Simulation summary

formula	symmetry	case	theory	mean atomic volume [Å^3/atom]	measured
Li$_2$PtH$_6$	Fm$\bar{3}$m	-	SevenNet-0+D3(BJ) (machine-learned potential)	7.7	-
TiPtCo$_2$	P2$_1$/m	-	PET-OMat-S (machine-learned potential)	13.1	-
MgGeTeO$_6$	P321	-	r2SCAN+U+rVV10	10.4	-
MgNi3O4	Pm-3n	-	r2SCAN	9.2	-
In3Al2P5	I-4m2	+2% biaxial strain in the (001) plane	r2SCAN+D4	23.7	-
RuPtCuAl$_3$	Cmmm	2 + 2 superlattice	PET-OMat-S (machine-learned potential)	13.9	-
CuAu-ordered Al$_{0.5}$Ga$_{0.5}$N	P$\bar{4}$m2	1 + 1 superlattice	PET-OMat-S (machine-learned potential)	11.2	-
C3H10CdCl3N	Pnma	-	r2SCAN+rVV10	11.5	-
AlNbO$_3$	P$\bar{1}$	-	r2SCAN	10.8	-
TaNb$_2$C$_3$	P6$_3$/mmc	-	r2SCAN	11.2	-
CaHfGe2	P21/m	-	r2SCAN	21.0	-
C$_{16}$H$_{10}$ZnN$_4$S$_4$	C2	+1% biaxial strain in the (010) plane	r2SCAN+D3(BJ)-ATM	12.2	-
ordered Zn$_{0.5}$Hg$_{0.5}$S	Pmn2$_1$	+1.5% biaxial strain in the (001) plane	PET-OMAD-S (machine-learned potential)	23.3	-
LaSbO$_4$	I4$_1$/a	-	PBEsol	14.1	-
K2ZnSi4O10	P212121	-	r2SCAN	14.7	volume 14.70 Å³/atom (diffraction)
TcF$_4$	I4/mmm	-	optB86b-vdW	12.4	-
TaRh	P2$_1$/m	-	r2SCAN	15.8	-
UBiTe	P4/nmm	+3% biaxial strain in the (001) plane	rVV10	32.9	-
CaGa$_3$	Pm$\bar{3}$m	-	PBEsol+D3(BJ)	18.1	-
Sn$_5$Se$_4$	P2$_1$/c	-	r2SCAN+rVV10	28.8	-
GeSn4SeTe4	I4mm	-	PET-OMAD-S (machine-learned potential)	29.1	-
Bi16TiSn15O56	P-1	-	r2SCAN	13.8	-
Y6Bi2SbTe3	C2/m	-	r2SCAN+rVV10	29.8	-
Cs$_3$Ge	C2	-	r2SCAN	78.6	-